DFT results

Formula & Space group & Case & experimental value & Method & Bulk modulus [GPa] \\
\hline
AuHgCuLa & Amm2 & 1/1 superlattice & - & PET-MAD-S 1.6 (machine-learned potential) & 73 \\
La$_{3}$CF$_{5}$ & C2/c & - & - & r²SCAN & 86 \\
LuB & R-3m & - & - & r2SCAN+rVV10 & 104 \\
In$_{3}$AlZn$_{2}$Zr$_{6}$ & I4mm & - & - & GGA-PBEsol & 107 \\
Rh$_{5}$CaP$_{2}$ & Immm & - & - & r²SCAN & 179 \\
Co3Ni & Pm-3m & - & - & r²SCAN & 214 \\
BiTlTi$_{6}$ & Pm$\bar{3}$ & - & - & r²SCAN & 108 \\
CuIn2AsS2 & I-4m2 & - & - & r²SCAN & 66 \\
RbEuSe$_{2}$O$_{8}$ & C2/m & - & - & r²SCAN & 18 \\
spessartine garnet Al$_{2}$Mn$_{3}$Si$_{3}$O$_{12}$ & - & - & bulk modulus = 177.6 GPa (isothermal) & r2SCAN+U & 179 \\
GaPt$_{5}$Mn$_{2}$ & Pbam & - & - & r²SCAN & 206 \\
AuPd$_{12}$La$_{4}$ & Im$\bar{3}$m & - & - & r²SCAN & 122 \\